Calculated properties

AgCuCdSiSe4 in I-4, In on Cd's site; HSE06; transition level above valence band (+1/0) 1.31 eV; transition level below conduction band (+1/0) 0.06 eV
Ba2LaFeO5 in P21/c; r²SCAN+U; energy above hull 4 meV/atom; density 5.77 g/cm³
PtNi5 in Amm2; r²SCAN + SOC; magnetic anisotropy constant 1.44 MJ/m³; magnetic anisotropy energy 0.12 meV per magnetic atom; magnetic anisotropy field 5.3 T; magnetic hardness parameter 1.96; bound on the energy product 94 kJ/m³; spin magnetisation 0.69 T
Al2SiO5 in C2/c; HSE06; calculated least direct gap 8.00 eV; density 4.01 g/cm³; energy above competing phases 92 meV/atom [measured: Al2SiO5 (Pnma): band gap = 9.1 eV (single crystal, XPS valence edge plus core-level electron energy loss onset); Al2SiO5 (andalusite, Pnnm): density = 3.2 g/cm³ (approximate)]
AlLaBaO4 in P2_1/m; r²SCAN; energy above hull 96 meV/atom; cohesive energy 6.31 eV/atom; density 5.24 g/cm³
Ru2MoNb3 in Cmmm; SOGGA; volume 16 Å³ per atom
Bi3(TeO6)(BO3) in P63; r²SCAN; static dielectric constant 27
Ag2PbI4 in C2/m; r²SCAN; formation energy -0.6 eV per atom
AuIr2Ti3 in P4/mmm; r²SCAN; elastic constant (C11) 328 GPa; elastic constant (C12) 100 GPa; elastic constant (C13) 163 GPa; elastic constant (C33) 263 GPa; elastic constant (C44) 92.1 GPa; elastic constant (C66) 62.8 GPa
RePbO4I in Pmn2_1; r²SCAN shifted to the HSE06 gap + SOC; refractive index at long wavelengths 2.32; electronic permittivity 5.39; refractive index at 589 nm 2.51; birefringence at long wavelengths 0.191; birefringence at 589 nm 0.332; onset of direct absorption at 1 per μm 2.64 eV
Au3RuLa4 in Pm; r²SCAN; volume 27 Å³ per atom
amorphous lanthanum-silicon-oxygen (18.2 at.% La, 18.2 at.% Si and 63.6 at.% O), Zn on the La site (Zn_La); HSE06 (remark: this method failed its lab check; a learned potential made the glass; the carrier often lies away from the defect); standard deviation over sites of the transition level above valence band (0/-1) 0.21 eV
Ba2PdAg in P21/m; r²SCAN; states at the Fermi level per eV per atom of its element (Ba 5d) 0.76; states at the Fermi level per eV per atom of its element (Pd 4d) 0.094; states at the Fermi level per eV per atom of its element (Ag 4d) 0.024
Zn2GaPN4 in I-4, +1% biaxial strain in the (001) plane; PBEsol; lowest optical phonon at the zone centre (negative if imaginary) 168.5 cm⁻¹
K2Fr2OCl2 in I4/mmm; r²SCAN; highest zone-centre vibration of the computed cell 266.1 cm⁻¹
Rh4Mn in I4/m; r²SCAN + SOC; magnetic anisotropy constant -0.10 MJ/m³; magnetic anisotropy energy -0.044 meV per magnetic atom
In3PdNi2Y3 in P-62m; r²SCAN; mean Bader charge (Y) 1.61 e; mean Bader charge (Ni) -1.28 e; mean Bader charge (Pd) -1.16 e; mean Bader charge (In) -0.38 e
fcc Ca in Fm-3m, (111) surface, ending in Ca over Ca; r²SCAN; surface energy 0.5 J/m²
Ge2SeS in Pmc2_1, p-type transport; r²SCAN + SOC (remark: The undoped crystal's own electrons and holes change the coefficient by 10 μV/K or more up to 10¹⁸ per cm³ at 900 K, and the second set's often at heavier doping and lower temperature too. Those values hang on the gap, and on giving electrons and holes the same relaxation time. r2SCAN usually makes a gap too narrow. HSE06 gives these bands a gap of 1.51 eV); Seebeck coefficient at 900 K (doping 1e+18 per cm³) 692 μV/K; Seebeck coefficient at 900 K (doping 1e+19 per cm³) 533 μV/K; Seebeck coefficient at 900 K (doping 1e+20 per cm³) 337 μV/K; Seebeck coefficient at 900 K (doping 1e+21 per cm³) 153 μV/K
Ta16Ba13O48 (110) in Fm-3m; r²SCAN; surface energy 1.6 J/m²
NiZn2In in Cmcm; r²SCAN; permittivity at 633 nm (ε1) -7.5; permittivity at 633 nm (ε2) 26
ZnPdPt2O6 in Cmmm; r²SCAN; static dielectric constant 14
Ga8Zn3 in Pm-3m; r²SCAN; elastic constant (C11) 101 GPa; elastic constant (C12) 47.3 GPa; elastic constant (C44) 29.3 GPa
SnPbK2Br6 in R3; r²SCAN+rVV10; mean Bader charge (K) 0.86 e; mean Bader charge (Pb) 1.20 e; mean Bader charge (Sn) 1.22 e; mean Bader charge (Br) -0.69 e
Fe4Co2SiGe in P-4m2; r²SCAN; net magnetic moment 1.4 μB per atom
CaSrBa2 in F-43m; PBEsol; formation energy 0.0 eV per atom
RhBO3 in R-3c; GW (G0W0@r²SCAN); calculated least direct gap 2.83 eV; quasiparticle weight at valence top 0.72; quasiparticle weight at conduction bottom 0.73; calculated band gap with spin-orbit coupling 2.78 eV; calculated least direct gap with spin-orbit coupling 2.78 eV
NpNiAgO6 in P-31c; r²SCAN; Curie temperature 165 K; mean field temperature 234 K; Curie Weiss temperature -312 K
Rb2Pd3S4 in Fmmm; r²SCAN; bulk over shear modulus 2.47; longitudinal sound speed 2.99 km/s; transverse sound speed 1.53 km/s; mean sound speed 1.71 km/s; Debye temperature 174 K; minimum lattice thermal conductivity 0.39 W/(m K)
MoSi in P2_13; r²SCAN; formation energy -0.3 eV per atom
AuNi3La2As4 in P-4m2; r²SCAN; states at Fermi level with spin-orbit coupling 0.40 per eV per atom
CsCmO2 in P63/mmc; r²SCAN shifted to the HSE06 gap; refractive index at 589 nm (across c) 2.09; refractive index at 589 nm (along c) 2.01